Task: estimate the r2SCAN meta-GGA result for P2Te2O9 in Cc.
Answer: thermal expansion coefficient along the a axis at room temperature 4.1 ppm/K, thermal expansion coefficient along the b axis at room temperature 9.9 ppm/K and α$_c$(300 K) 13.6 ppm/K

Q: What does r2SCAN meta-GGA give for AlTi$_4$N$_3$ in P6$_3$/mmc, #194?
A: The thermal expansion coefficient along the a axis at room temperature is 7.3 ppm/K, the thermal expansion coefficient along the b axis at room temperature is 7.3 ppm/K and the α$_c$(300 K) is 7.0 ppm/K.
As measured, it has a linear thermal expansion coefficient of 9.6 10⁻⁶/K (in the basal plane, 298 to 1370 K, high-temperature neutron diffraction) and a linear thermal expansion coefficient of 8.8 10⁻⁶/K (hexagonal, along c).

Task: estimate the r2SCAN meta-GGA result for InAlP$_2$ in I$\bar{4}$2d, #122.
Answer: thermal expansion coefficient along the a axis at room temperature 4.6 ppm/K, thermal expansion coefficient along the b axis at room temperature 4.6 ppm/K and α$_c$(300 K) 3.6 ppm/K